DFT results

glassy 72.6SiO₂-15.3B₂O₃-12.1Al₂O₃ (mol%)
functional: r2SCAN+rVV10
remark: a learned potential made the glass; the cells have voids; this method failed its lab check; its conductivities tend to be low
thermal diffusivity κ/(ρc) at 300 K: 0.487 mm²/s

Ni₉RhPt₂ intermetallic [P4/mmm]
functional: r2SCAN
first-neighbor distance r(Ni–Ni): 2.53 Å
Ni–Rh nearest-neighbor distance: 2.53 Å
Ni–Pt nearest-neighbor distance: 2.55 Å

SrAu₈Bi₃ intermetallic [R3m]
functional: r2SCAN
Vzz at the Sr nucleus: -0.41 ×10²¹ V/m²
Sr-site field-gradient asymmetry parameter: 0.00
abs(CQ) for Sr: 3.00 MHz
highest-frequency Sr NQR line: 0.500 MHz

Li2BaSnO4 [I-42m]
functional: HSE06
electron effective mass m*: 0.46 mₑ

C14H8O2 [P21/c]
functional: r2SCAN+D3(BJ)
mean atomic volume: 9.8 Å3/atom
measured: volume = 9.96 Å³/atom (diffraction)

TiNb₂Fe₂Pd intermetallic [I4mm]
functional: HSEsol
calculated band gap: 0.00 eV

Sr4Cr3O10 [I4/mmm]
functional: HSE06
max. abs. magnetic moment per Cr atom (within atomic spheres): 1.65 μ_B

NiCuZn₄ intermetallic [C2/m]
functional: r2SCAN
nickel 3d occupation number per atom: 9.1
centre of gravity of the occupied Ni 3d states with respect to the Fermi energy: -1.74 eV
copper 3d occupation number per atom: 9.8
centre of gravity of the occupied Cu 3d states with respect to the Fermi energy: -3.50 eV
zinc 3d occupation number per atom: 10
centre of gravity of the occupied Zn 3d states with respect to the Fermi energy: -7.79 eV

Ca₂Pd₂Ga intermetallic [C2/c]
functional: r2SCAN+rVV10
net magnetization: 0.00 Bohr magnetons per atom

LiCa3RuO6 [R-3c]
functional: r2SCAN and HSE06
static k value: 16.3

orthorhombic Zn₂SnO₄(010) [spinel (110)] with a cubic AcH₂(110) overlayer
functional: r2SCAN+rVV10 with HSE06 band edges
remark: this method failed a lab check: a barrier's change between two metals on one substrate
n-type SBH: 0.625 eV
p-type SBH: 2.19 eV

lithium radium iron fluoride LiRaFeF₆ [P312], (112̄0) slab, 8.0 Å film
functional: r2SCAN+rVV10
net magnetization: 0.56 Bohr magnetons per atom